DFT results

Formula; Space group; Case; Theory; Remark; Result; observed
MnHf(AsO4)2; I-4m2; -; r2SCAN+U shifted to the HSE06 gap; -; "onset of direct absorption at 1 per μm 5.09 eV; calculated onset above band gap 0.97 eV; onset of direct absorption at 10 per μm 6.03 eV; direct absorption at 589 nm 0.00 per μm; efficiency of an ideal solar cell 0.5 μm thick by direct absorption 0.0 %"; -
bismuth(III) arsenate; I4₁/a, #88; -; an optimally tuned hybrid (PBE-based, with a spin-orbit correction); -; calculated excess of the least direct gap over the band gap, by the optimally tuned hybrid 0.15 eV; -
cubic Ba2BiTaO6; Fm-3m; -; HSE; -; volume 15.9 Å³ per atom; -
zinc metastannate; Amm2, #38; -; GGA-PBEsol; -; "density 4.623 g/cm³; mean distance to the nearest neighbour 1.971 Å; lattice constant a 3.197 Å; lattice constant b 5.862 Å; lattice constant c 8.896 Å; mean distance from the Sn site to its 4 nearest neighbours 1.963 Å"; -
B₄LuO₁₂Sc₃; P1̄, #2; -; HSE; -; calculated band gap with spin-orbit coupling 6.25 eV; -
monoclinic zirconium oxide; P2₁/c, #14; F–F defect pair (Fᵢ–Fᵢ); HSE; "the host may rearrange around F_i–F_i(0); the host may rearrange around F_i(0); F_i can rearrange into a lower defect"; binding energy (positive if they attract) (between neutral defects) 1.72 eV; -
AlVAsO6; P42nm; -; r2SCAN+U; -; "electron mass (in the ab plane) 4.5 m_e; electron mass (along c) 15 m_e"; -
O₆Pt₃Zn; Cmmm, #65; -; r2SCAN+U; -; volume 11.2 Å³ per atom; -
Fe₂MnRu; I4/mmm, #139; -; optPBE-vdW; -; lowest optical phonon at the zone centre (negative if imaginary) 120.0 cm⁻¹; -
CuLa₂P₃Rh₄; P4̄m2, #115; -; r²SCAN; -; calculated band gap 0.00 eV; -
SrGeSb2O8; C2/m; -; HSE; -; lowest optical phonon at the zone centre (negative if imaginary) -42.41 cm⁻¹; -
Co₂N₂Ra; I4/mcm, #140; -; r²SCAN; The state that began with all its spins parallel has lost its moments, and lies 4.7 meV per spin above this order in r2SCAN, which is far less than parallel spins do in the model. So its spins don't follow the model, and none of these values can be relied on; mean spins with what they induce (Co) 0.55 μB; -
Bi₂MgSc; R3m, #160; -; r2SCAN+rVV10; -; "reflectance (450 nm) 45 %; reflectance (550 nm) 47 %; reflectance (633 nm) 47 %; reflectance (650 nm) 46 %"; -
gallium(III) arsenide; -; migration of the Mo interstitial, q = +2, unpaired electrons: 2; RPA+ on r2SCAN's orbitals; "If the spin changes on the way, to 4 unpaired electrons, the barrier in r2SCAN could be as low as 1.17 eV; If the spin changes on the way, to 4 unpaired electrons, the barrier in HSE06 could be as low as 1.20 eV"; migration barrier (in all three dimensions) 1.74 eV; -
BaCdSr₂; P4mm, #99; -; SevenNet-0 (machine-learned potential); -; lowest optical phonon at the zone centre (negative if imaginary) 32.95 cm⁻¹; -
Cu₂GeS₂Te₂Zn; C2, #5; holes; HSE06 with spin–orbit coupling; -; highest power factor over relaxation time (with a coefficient of at least 100 microvolt per K, 300 K) 8.4 ×10¹⁰ W/(m K² s); -
V4NiRu5; P4/mmm; -; r²SCAN; -; states at the Fermi level 0.78 per eV per atom; -
Te₈Zr₅; C2/m, #12; (201̄) surface plane, terminated by a half-occupied layer of Zr, with 4 Te beneath; r2SCAN+rVV10; -; surface energy 0.60 J/m²; -
monoclinic LaMn₇O₁₂; -; -; HSE; -; sizes of the largest moments within atomic spheres (Mn) 3.46 μB; ordered moment 3.86 μB (monoclinic quadruple perovskite I2/m, for Mn, 1.5 K, neutron powder diffraction)
C8H11Cl2NPtSe; P-1; -; r2SCAN+rVV10 shifted to the HSE06 gap; -; "refractive index at 589 nm (at 34° from a) 1.80; refractive index at 589 nm (at 47° from c) 1.96; refractive index at 589 nm (at 35° from b) 2.02"; -
GeTe2F12; Pnnm; -; r2SCAN+rVV10; without LO-TO splitting; top optical phonon 695 cm⁻¹; -
Au₄Ba₈Mg; C2/m, #12; -; r²SCAN; -; energy of formation -0.48 eV per atom; -
Al₄Au₆Ca; P6̄m2, #187; -; r²SCAN; -; states at the Fermi level 0.31 per eV per atom; -
GaLaSb₂; C222₁, #20; -; HSE06+D3; -; calculated band gap 0.00 eV; -